First-principles data

According to r2SCAN, CoScGe (Pnma) has a phonon entropy at 50 K of 4.5 J/(mol K), a phonon entropy at 100 K of 22.2 J/(mol K), a phonon entropy at 200 K of 58.8 J/(mol K), a phonon entropy at 298 K of 85.2 J/(mol K), a phonon entropy at 600 K of 135.3 J/(mol K) and a phonon entropy at 1000 K of 173.1 J/(mol K).
At the r2SCAN+rVV10 level, MnPSe4 (C2/m) shows a phonon entropy at 50 K of 18.0 J/(mol K), a phonon entropy at 100 K of 61.8 J/(mol K), a phonon entropy at 200 K of 139.2 J/(mol K), a phonon entropy at 298 K of 193.2 J/(mol K), a phonon entropy at 600 K of 293.4 J/(mol K) and a phonon entropy at 1000 K of 369.0 J/(mol K).
At the r2SCAN level, Co20Mn3B6 (Fm-3m) shows a phonon entropy at 50 K of 29 J/(mol K), a phonon entropy at 100 K of 154 J/(mol K), a phonon entropy at 200 K of 441 J/(mol K), a phonon entropy at 298 K of 670 J/(mol K), a phonon entropy at 600 K of 1131 J/(mol K) and a phonon entropy at 1000 K of 1491 J/(mol K).
According to r2SCAN+rVV10, silicon ditelluride (SiTe2) (Ibam) has a phonon entropy at 50 K of 28.2 J/(mol K), a phonon entropy at 100 K of 56.4 J/(mol K), a phonon entropy at 200 K of 95.4 J/(mol K), a phonon entropy at 298 K of 121.8 J/(mol K), a phonon entropy at 600 K of 171.9 J/(mol K) and a phonon entropy at 1000 K of 209.7 J/(mol K).
At the r2SCAN level, Pt3PdAg2S8 (P2/m) shows a phonon entropy at 50 K of 48 J/(mol K), a phonon entropy at 100 K of 133 J/(mol K), a phonon entropy at 200 K of 290 J/(mol K), a phonon entropy at 298 K of 407 J/(mol K), a phonon entropy at 600 K of 637 J/(mol K) and a phonon entropy at 1000 K of 813 J/(mol K).
At the r2SCAN+U level, VTiF6 (R-3) shows a phonon entropy at 50 K of 12.0 J/(mol K), a phonon entropy at 100 K of 47.2 J/(mol K), a phonon entropy at 200 K of 120.8 J/(mol K), a phonon entropy at 298 K of 180.8 J/(mol K), a phonon entropy at 600 K of 305.6 J/(mol K) and a phonon entropy at 1000 K of 404.8 J/(mol K).
At the r2SCAN+U level, monoclinic double perovskite MnNiLu2O6 shows a phonon entropy at 50 K of 13 J/(mol K), a phonon entropy at 100 K of 47 J/(mol K), a phonon entropy at 200 K of 123 J/(mol K), a phonon entropy at 298 K of 192 J/(mol K), a phonon entropy at 600 K of 342 J/(mol K) and a phonon entropy at 1000 K of 464 J/(mol K).
According to r2SCAN, RuMgF6 (R-3) has a phonon entropy at 50 K of 12.0 J/(mol K), a phonon entropy at 100 K of 44.8 J/(mol K), a phonon entropy at 200 K of 117.6 J/(mol K), a phonon entropy at 298 K of 176.8 J/(mol K), a phonon entropy at 600 K of 300.8 J/(mol K) and a phonon entropy at 1000 K of 399.2 J/(mol K).
According to r2SCAN, ilmenite-type ZnGeO3 (R-3) has a phonon entropy at 50 K of 4.0 J/(mol K), a phonon entropy at 100 K of 18.5 J/(mol K), a phonon entropy at 200 K of 54.0 J/(mol K), a phonon entropy at 298 K of 86.5 J/(mol K), a phonon entropy at 600 K of 159.5 J/(mol K) and a phonon entropy at 1000 K of 220.0 J/(mol K).
According to r2SCAN, Rb2(NH3)2C2 (C2/m) has a phonon entropy at 50 K of 37 J/(mol K), a phonon entropy at 100 K of 92 J/(mol K), a phonon entropy at 200 K of 178 J/(mol K), a phonon entropy at 298 K of 239 J/(mol K), a phonon entropy at 600 K of 367 J/(mol K) and a phonon entropy at 1000 K of 479 J/(mol K).
According to r2SCAN, YNiSn (Pnma) has a phonon entropy at 50 K of 12.3 J/(mol K), a phonon entropy at 100 K of 40.8 J/(mol K), a phonon entropy at 200 K of 84.0 J/(mol K), a phonon entropy at 298 K of 112.2 J/(mol K), a phonon entropy at 600 K of 163.5 J/(mol K) and a phonon entropy at 1000 K of 201.3 J/(mol K).
According to r2SCAN+rVV10, dibarium nitride (Ba2N) (R-3m) has a phonon entropy at 50 K of 23.4 J/(mol K), a phonon entropy at 100 K of 54.9 J/(mol K), a phonon entropy at 200 K of 97.8 J/(mol K), a phonon entropy at 298 K of 125.7 J/(mol K), a phonon entropy at 600 K of 176.7 J/(mol K) and a phonon entropy at 1000 K of 214.8 J/(mol K).
At the r2SCAN+U+rVV10 level, γ-iron oxyhydroxide (FeO(OH)) (Cmc2_1) shows a phonon entropy at 50 K of 2.0 J/(mol K), a phonon entropy at 100 K of 10.0 J/(mol K), a phonon entropy at 200 K of 32.4 J/(mol K), a phonon entropy at 298 K of 54.0 J/(mol K), a phonon entropy at 600 K of 104.4 J/(mol K) and a phonon entropy at 1000 K of 147.6 J/(mol K). Experiment gives it a standard entropy of 65.08 J/(mol K) (at standard temperature, from the subambient heat capacity).
At the r2SCAN level, ZnSrAsF (P4/nmm) shows a phonon entropy at 50 K of 14.0 J/(mol K), a phonon entropy at 100 K of 46.4 J/(mol K), a phonon entropy at 200 K of 100.0 J/(mol K), a phonon entropy at 298 K of 136.4 J/(mol K), a phonon entropy at 600 K of 204.0 J/(mol K) and a phonon entropy at 1000 K of 254.4 J/(mol K).
At the r2SCAN level, kesterite copper zinc germanium selenide (Cu2ZnGeSe4) shows a phonon entropy at 50 K of 39.2 J/(mol K), a phonon entropy at 100 K of 108.8 J/(mol K), a phonon entropy at 200 K of 219.2 J/(mol K), a phonon entropy at 298 K of 292.8 J/(mol K), a phonon entropy at 600 K of 428.8 J/(mol K) and a phonon entropy at 1000 K of 529.6 J/(mol K).
At the r2SCAN+U level, MoCrBa2O6 (I4/mmm) shows a phonon entropy at 50 K of 12 J/(mol K), a phonon entropy at 100 K of 49 J/(mol K), a phonon entropy at 200 K of 135 J/(mol K), a phonon entropy at 298 K of 208 J/(mol K), a phonon entropy at 600 K of 363 J/(mol K) and a phonon entropy at 1000 K of 485 J/(mol K).